{"formula": "Al2BiLaO6", "sg": "R3", "case": "biaxially strained by +2% in the (0001) plane", "xc": "CAM-B3LYP+SOC", "theoretical minimum direct band gap [eV]": 6.843}
{"formula": "BaCl3Cs", "sg": "P4/mbm", "xc": "DFT (PBEsol)", "theoretical minimum direct band gap [eV]": 4.914}
{"formula": "Al3AsSb2", "sg": "P3m1", "xc": "HSE06 hybrid DFT", "theoretical minimum direct band gap [eV]": 1.099, "directionally averaged hole effective mass (harmonic mean) [m0]": 0.215}
{"formula": "Ag2LiSe4Ta", "sg": "I-4", "case": "under uniaxial strain of -1.5% in the [100] direction", "xc": "DFT-LDA", "theoretical minimum direct band gap [eV]": 1.484}
{"formula": "AgSbTe2", "sg": "Fd-3m", "case": "(110) surface, 12.0 Å film", "xc": "DFT-LDA", "theoretical minimum direct band gap [eV]": 0.694}
{"formula": "Hg2Pb2Te7Zn3", "sg": "R3m", "case": "using the Cd2Hg2Zn3Te7 cell parameters", "xc": "PBEsol0+SOC", "theoretical minimum direct band gap [eV]": 1.711}
{"formula": "CsLaSeTe", "sg": "R3m", "xc": "HSEsol", "theoretical minimum direct band gap [eV]": 2.832}
{"formula": "O6Sb2SnSr", "sg": "R3", "xc": "r2SCAN meta-GGA", "remark": "doubtful", "theoretical minimum direct band gap [eV]": 3.719}
{"formula": "F7PSi", "sg": "P-1", "xc": "r2SCAN+rVV10+SOC", "theoretical minimum direct band gap [eV]": 4.187}
{"formula": "Ba2Cd2Cu2S5", "sg": "C2/m", "xc": "DFT (PBEsol)", "theoretical minimum direct band gap [eV]": 1.185, "lab value": "band gap 2.21 eV (UV-vis diffuse reflectance)"}
{"formula": "CsF6KZr", "sg": "P312", "xc": "DFT-LDA", "theoretical minimum direct band gap [eV]": 6.661}
{"formula": "F6MgZn2", "sg": "P-31m", "xc": "HSE06 hybrid DFT", "theoretical minimum direct band gap [eV]": 7.366}
{"formula": "FI3", "sg": "Cmc21", "xc": "PBEsol+D3(BJ)", "theoretical minimum direct band gap [eV]": 1.182}
{"formula": "β-InSe", "sg": "P63/mmc", "xc": "HSE06+D3", "theoretical minimum direct band gap [eV]": 1.292, "lab value": "band gap 1.34 eV (as the energy of the lowest free exciton, at 17 K, by optical absorption, on a single crystal)"}
{"formula": "O7Si2SrZr", "sg": "Cmcm", "xc": "HSE12", "theoretical minimum direct band gap [eV]": 7.026}
{"formula": "Al2O6Sr3", "sg": "I4/mmm", "xc": "sX-LDA", "theoretical minimum direct band gap [eV]": 3.694, "lab value": "Al2O6Sr3 (Pa-3): band gap 6.3 eV"}